Simulation summary

Q: What does HSE06+SOC give for hole-type charge carriers in bismuth scandium vanadium oxide (BiScV2O8) (P-3m1, no. 164)?
A: The Seebeck coefficient at 600 K (doping 1e+18 per cm³) is 739 μV/K, the Seebeck coefficient at 600 K (doping 1e+19 per cm³) is 540 μV/K, the Seebeck coefficient at 600 K (doping 1e+20 per cm³) is 343 μV/K and the Seebeck coefficient at 600 K (doping 1e+21 per cm³) is 151 μV/K.

Task: estimate the PET-OMat-S+D3(BJ) (machine-learned potential) result for BrI5Zr2 (Amm2, no. 38).
Answer: shear modulus (Hill average) 9.95 GPa, Young's modulus (Hill average) 24.44 GPa and Poisson's ratio (Hill average) 0.228

Q: What does r2SCAN give for LaIr3Al2 intermetallic (P6/mmm, no. 191)?
A: The plasma frequency is 5.49 eV, the rms Fermi velocity is 5.80 ×10⁵ m/s, the resistivity times mean free path is 11.1 ×10⁻¹⁶ Ω m², the lowest plasma frequency is 3.32 eV, the highest plasma frequency is 8.27 eV and the resistivity times mean free path along best axis is 5.42 ×10⁻¹⁶ Ω m².

Task: estimate the r2SCAN+rVV10 result for the hexagonal tungsten mononitride (10-10)/orthorhombic zinc orthostannate (010) [spinel (110)] interface.
Answer: shortest distance across 1.78 Å and interface dipole 0.83 eV

Task: estimate the HSE06 result for K2SiN2 (Ibam) (temperature: 300).
Answer: lattice thermal conductivity in its best direction at 300 K by the Boltzmann equation in HSE06 19.19 W/(m K), mean lattice thermal conductivity with one isotope of each element at 300 K by the Boltzmann equation in HSE06 7.70 W/(m K), share of the heat-carrying phonons' scattering that is by four-phonon collisions at 300 K by the Boltzmann equation in HSE06 10.2 %, free path beyond which half of the heat is carried at 300 K by the Boltzmann equation in HSE06 11.3 nm, lattice thermal conductivity along a at 300 K by the Boltzmann equation in HSE06 1.19 W/(m K) and lattice thermal conductivity along b at 300 K by the Boltzmann equation in HSE06 1.15 W/(m K)

Task: estimate the r2SCAN result for Nb2V2PdIn (Cmmm) (1 + 1 superlattice).
Answer: formation energy -0.13 eV/atom

Q: What does PET-OMat-S (machine-learned potential) give for barium strontium cadmium arsenide (BaSrCdAs2) (Cmc2_1, no. 36)?
A: The lowest optical phonon at the zone centre (negative if imaginary) is 58.58 cm⁻¹.

Task: estimate the MACE-MPA-0 (machine-learned potential) result for MgZn2Te3 (P-3m1).
Answer: volume 24.8 Å³/atom

Task: estimate the r2SCAN result for Zn8GaAl2 intermetallic (C2/m, no. 12).
Answer: states at the Fermi level 0.28 per eV per atom

Q: What does r2SCAN+rVV10 give for Fm-3m Cs2GeF6(110) on Fm-3m SrCl2(110)?
A: The work of separation is 0.297 J/m², the shortest distance across is 2.53 Å and the interface dipole is -0.0719 eV.

Task: estimate the diffusion Monte Carlo on cohesion (with LDA's fixed nodes, against r2SCAN) result for diopside (CaMgO6Si2).
Answer: correction by diffusion Monte Carlo to the cohesive energy -0.05 eV per atom

Task: estimate the r2SCAN+U result for sodium iron oxide (Na3Fe5O9) (C2/c, no. 15).
Answer: energy above hull 10 meV/atom and density 3.81 g/cm³

Q: What does r2SCAN+U+rVV10 give for potassium thallium chromium bromide (K2TlCrBr6) (P2_1/c, no. 14)?
A: The band centre from the valence band top (filled shells, Cr 3d) is -2.36 eV, the electrons per atom (filled shells, Br 4p) is 5.5 and the band centre from the valence band top (filled shells, Br 4p) is -1.73 eV.

Task: estimate the r2SCAN+rVV10 result for copper zinc manganese oxide (Cu2ZnMn3O8) (P4_332, no. 212).
Answer: density 5.75 g/cm³, energy above competing phases -5 meV/atom and cohesive energy 4.80 eV/atom

Task: estimate the r2SCAN result for Re6RuOs (P-6m2).
Answer: formation energy -0.06 eV/atom

Task: estimate the r2SCAN+rVV10 result for silver incorporated on the niobium sublattice (AgNb) (site 1 of 2) in NbRh intermetallic (Pmma, no. 51) (1 in 12) (remark: doubtful: it includes the strain energy of another functional's geometry).
Answer: substitution energy 1.15 eV

Q: What does r2SCAN give for strontium calcium fluoride (SrCaF4) (I4_1/amd, no. 141)?
A: The calculated band gap is 7.75 eV.

Task: estimate the HSE06 result for lithium incorporated on the calcium sublattice (LiCa) in calcium zinc arsenide (CaZn2As2) (P-3m1, no. 164).
Answer: transition level above valence band (0/-1) 0.01 eV and transition level below conduction band (0/-1) 1.27 eV

Task: estimate the r2SCAN result for Y2MgZn16 (R3m).
Answer: nearest neighbours (Zn–Zn) 2.53 Å, nearest neighbours (Mg–Zn) 2.66 Å and nearest neighbours (Y–Zn) 2.98 Å

Task: estimate the LDA result for rhombohedral NiS.
Answer: volume 12.8 Å³/atom
Experimentally, it has a volume of 14.02 Å³/atom (diffraction).

Q: What does r2SCAN give for Be2O4Si(110) surface (I-4, no. 82)?
A: The surface ionization energy is 8.11 eV.

Task: estimate the r2SCAN result for PtCu4Au3 intermetallic (I4/mmm, no. 139).
Answer: interband ε2 (0.5 eV) 25, interband ε2 (0.75 eV) 29, interband ε2 (1 eV) 26, interband ε2 (1.25 eV) 24, interband ε2 (1.5 eV) 20 and interband ε2 (2 eV) 13

Task: estimate the PBEsol result for the (10-10) facet of lanthanum gallium antimonide (La6GaSb2) (P-62m, no. 189) (22.1 Å film).
Answer: surface energy 0.92 J/m2

Q: What does r2SCAN give for CuSn2 intermetallic (Fm-3m, no. 225)?
A: The Drude plasma energy (mean over directions) is 8.814 eV and the resistivity times mean free path, ρλ (mean over directions) is 8.588 10⁻¹⁶ Ω m².

Task: estimate the PET-OMAD-S+D3(BJ) (machine-learned potential) result for indium gallium zinc oxide (InGaZnO4) (R3m, no. 160) (+1% uniaxial strain along [0001]).
Answer: mean lattice thermal conductivity at 300 K 18.91 W/(m K), lattice thermal conductivity across the c axis at 300 K 23.05 W/(m K), lattice thermal conductivity along the c axis at 300 K 10.64 W/(m K) and mean lattice thermal conductivity at 300 K with a single isotope of each element 19.40 W/(m K)

Task: estimate the r2SCAN result for uranium zirconium phosphide (U3Zr4P8) (R-3m, no. 166).
Answer: bulk modulus 94 GPa

Task: estimate the r2SCAN+rVV10 result for rubidium potassium bromide (Rb2K3Br5) (C2/m, no. 12).
Answer: volume 37.6 Å³/atom

Q: What does r2SCAN give for BaSr2Ag4 intermetallic (Immm, no. 71)?
A: The magnetic moment is 0.00 μB/atom.

Q: What does PBEsol give for As2ZrO5 (Cmc21) (remark: without LO-TO splitting)?
A: The highest zone-center phonon is 799 cm-1.

Q: What does r2SCAN+U give for europium nickel boride (EuNi12B6) (R-3m, no. 166)?
A: The mean spins with what they induce (Eu) is 7.06 μB.

Task: estimate the HSE06 result for the O 1s core level of SrZr4(PO4)6 (R-3).
Answer: binding energy from the valence band top 527.49 eV

Task: estimate the r2SCAN result for AsC2Nb4Zn (P-6m2, no. 187).
Answer: electrons per atom (filled shells, As 4s) 1.5, band centre from the Fermi level (filled shells, As 4s) -12.08 eV, electrons per atom (filled shells, As 4p) 3.6 and band centre from the Fermi level (filled shells, As 4p) -4.18 eV